Compound	Case	Functional	Volume [Å³/atom]	lab value
zinc-blende ZnS	P = 2.5 GPa	Stillinger-Weber (force field)	19.2	ZnS (F-43m) at ambient pressure: volume 20.51 Å³/atom (diffraction)